Pd$_6$Cu$_5$Ge (space group #71) by r2SCAN meta-GGA -> mean atomic volume 13.4 Å³/atom
Sc$_5$Ga$_2$Bi (space group #140) by r2SCAN meta-GGA -> mean atomic volume 22.0 Å³/atom
La$_2$Ce$_2$O$_7$ (space group #227) by r2SCAN+rVV10 -> mean atomic volume 15.8 Å³/atom
AgYAl (space group #194) by MACE-MPA-0 (machine-learned potential) -> mean atomic volume 21.8 Å³/atom
LaZrS$_3$ (space group #62) by r2SCAN meta-GGA -> mean atomic volume 21.8 Å³/atom
CaBiTi(PO$_4$)$_3$ (space group #161) by r2SCAN meta-GGA -> mean atomic volume 13.3 Å³/atom
FeCoNi$_2$ (space group #139), (001) biaxial strain, ε = -1.2% by PET-OMat-S (machine-learned potential) -> mean atomic volume 10.9 Å³/atom
MgAg$_5$ (space group #12) by SevenNet-0 (machine-learned potential) -> mean atomic volume 18.1 Å³/atom
AgCs<sub>2</sub>F<sub>6</sub>Ga (space group Fm-3m, No. 225) by DFT (PBEsol) -> mean atomic volume 16.8 Å³/atom
Ga$_2$AmCl$_8$ (space group #13) by r2SCAN+rVV10 -> mean atomic volume 26.9 Å³/atom
Cr$_4$MnAl (space group #123) by r2SCAN meta-GGA -> mean atomic volume 13.6 Å³/atom
La$_2$Pd$_5$Cu$_5$ (space group #47) by r2SCAN meta-GGA -> mean atomic volume 16.9 Å³/atom
PbSiGe6 (space group I-4) by HSE06 hybrid DFT -> mean atomic volume 24.4 Å³/atom
FeAuF$_6$ (space group #148) by r2SCAN+rVV10 -> mean atomic volume 12.8 Å³/atom
X1-Lu$_2$SiO$_5$ by r2SCAN meta-GGA -> mean atomic volume 12.2 Å³/atom; vs observed: volume = 12.04 Å³/atom (diffraction)
Mg$_2$CdZnSe$_4$ (space group #8) by MACE-MPA-0 (machine-learned potential) -> mean atomic volume 27.1 Å³/atom
CaCdF$_4$ (space group #141) by WC -> mean atomic volume 13.0 Å³/atom
Na$_2$Cu$_2$PaSe$_4$ (space group #12) by r2SCAN meta-GGA -> mean atomic volume 22.8 Å³/atom
Pr2Te4O11 (space group C2/c) by r2SCAN meta-GGA -> mean atomic volume 15.7 Å³/atom; vs observed: volume = 15.30 Å³/atom (diffraction)
euclase (BeAlSiO$_4$(OH)) by r2SCAN+rVV10 -> mean atomic volume 8.6 Å³/atom; vs observed: volume = 8.67 Å³/atom (diffraction)
Sc2NiAs2 (space group P63/mmc) by r2SCAN meta-GGA -> mean atomic volume 17.8 Å³/atom
Fr$_2$Ag$_3$Au$_3$S$_4$ (space group #2) by r2SCAN meta-GGA -> mean atomic volume 31.5 Å³/atom
Sr$_5$W$_2$N$_7$ (space group #2) by r2SCAN meta-GGA -> mean atomic volume 18.1 Å³/atom
ordered Hf$_{0.75}$Zr$_{0.25}$ (space group #194) by r2SCAN meta-GGA -> mean atomic volume 22.6 Å³/atom